Calculated properties

beta-Cd₂(OH)₃Cl; HSE06; high-frequency dielectric constant 2.78; optical refractive index 1.67; optical birefringence 0.014; reflectance in the transparent region below the gap 0.063; electronic polarizability 11.2 Å³ per formula unit
YZn₃ (Pnma); r2SCAN; cell volume per atom 18.0 Å³ per atom [measured: volume = 18.62 Å³/atom (diffraction)]
K7BaY2B15O30 (R32), Zr on Y's site, in the growth that favours it most; r²SCAN with HSE06 band edges (remark: further charges may be stable); defect formation energy at the valence band maximum (q = +1) -3.72 eV
YCo5Ga7 (Imm2); r2SCAN; heat of formation -0.29 eV atom⁻¹
NaTaO3 (Cmmm); HSE06; calculated direct band gap 4.444 eV; hole effective mass m_h* harmonically averaged over directions 1.962 m_0 [measured: NaTaO3 (perovskite, Pnma): band gap = 4.0 eV (approximate)]
B₂CS (110) (I4̄2d), film thickness 8.8 Å; HSE06; calculated band gap 1.57 eV
SrMg3TiN4 (I41/a), Al on Mg's site, site 16f at 0.02 0.41 0.06, in the growth that favours it most; r²SCAN with HSE06 band edges; defect formation energy at the valence band maximum (q = +1) -2.13 eV; defect formation energy at the valence band maximum (q = 0) 1.05 eV; defect formation energy at the valence band maximum (q = -1) 4.55 eV
zinc-blende indium phosphide (F4̄3m); r²SCAN + SOC; r2SCAN band gap with spin-orbit coupling 1.06 eV [measured: band gap = 1.35 eV (sphalerite, at Γ)]
KBa₃Cu₃P₃ (R3m); r²SCAN+rVV10; D_calc 4.52 g cm⁻³; energy above the lowest-energy combination of other phases 91 meV atom⁻¹; atomisation energy per atom 3.78 eV atom⁻¹; density of states at the Fermi level 0.29 per eV per atom
Sr6MgAu (Amm2); r2SCAN; heat of formation -0.18 eV atom⁻¹
Ca2SnGeN4 (Pmn21); r2SCAN (remark: signs depend on the cell's orientation); electronic contribution to the Pockels coefficient r51 0.10 pm/V; electronic contribution to the Pockels coefficient r33 0.10 pm/V; electronic contribution to the Pockels coefficient r23 -0.35 pm/V; electronic contribution to the Pockels coefficient r42 -0.33 pm/V; electronic contribution to the Pockels coefficient r13 0.09 pm/V
CsCeCdS₃ (Cmcm); r²SCAN+rVV10 shifted to the HSE06 gap; static index of refraction (electronic only) 2.00; high-frequency dielectric constant 4.00; 589 nm refractive index 2.05; Δn (long-wavelength limit) 0.086; birefringence value (Δn) at λ = 589 nm 0.096; Abbe number V_d 30
C₉H₁₀NO₁₂Tb (P1̄); r²SCAN+rVV10; CBM effective mass 8.10 m_0
AuGaCl₅ (C2/c); r²SCAN+rVV10; cell volume per atom 26.4 Å³ per atom
La₂MnAlO₆ (P4/mmm); r2SCAN; D_calc 6.656 g cm⁻³; average nearest-neighbor distance 2.055 angstrom; a-axis length 5.450 angstrom; c-axis lattice parameter 3.828 angstrom; average nearest-neighbor distance at the 6-coordinate Mn site 1.957 angstrom
wurtzite cadmium telluride, +1.6% equibiaxial strain in (101̄0), other strain components zero; B3LYP; calculated direct band gap 1.501 eV [measured: CdTe (P63mc): band gap = 1.47 eV (film, UV-Vis absorption)]